Zn₃S₂Se (110) (Cmc2₁), 11.3 Å film | vdW-DF2 | surface ionization energy 6.28 eV
YSc₂In₂N₅ (110) (I4/mmm), 7.0 Å film | vdW-DF3-opt2 | surface ionization energy 4.06 eV
Cs₂Au₂SnS₄ (010) (Fddd), outermost layer 2 S, subsurface Cs₂Au₂Sn, from the bulk band edges | r2SCAN+rVV10 | surface ionization energy 5.67 eV
antifluorite Rb2S (Fm-3m), (111) surface, ending in Rb over S, from the bulk band edges | r2SCAN+rVV10 | surface ionization energy 3.05 eV
hexagonal YH₃O₃ (10-10) (P6₃/m), 10.8 Å film | DFT-r2SCAN | surface ionization energy 6.01 eV
gallium mononitride (10-10), outermost layer GaN, subsurface GaN, from the bulk band edges | DFT-r2SCAN | surface ionization energy 5.97 eV; vs expt.: GaN (P63mc): surface ionisation energy 7.5 eV (p-type; sum of electron affinity and band gap)
AgBiCr4O14 (I4), (100) surface, ending in O over O, half a plane of O and Cr, from the bulk band edges | DFT-r2SCAN | surface ionization energy 8.37 eV
CaSnO3 (Pnma), (010) surface, ending in O over Sn, from the bulk band edges | DFT-HSE06 | surface ionization energy 7.38 eV; vs expt.: CaSnO3 (Pnma): surface ionisation energy 8.207 eV (film, 17 nm, in situ UPS)